Calculated properties

Task: estimate the DFT-HSE06 result for ZnIn4As4S (R3m).
Answer: computed Eg^dir 0.540 eV

Task: estimate the DFT-r2SCAN result for Ga3P2Sb (#119) (under 1.5 GPa).
Answer: computed Eg^dir 0.845 eV
In the lab, Ga3P2Sb (alloy, F-43m) shows a band gap of 1.7 eV (film, spectroscopic ellipsometry).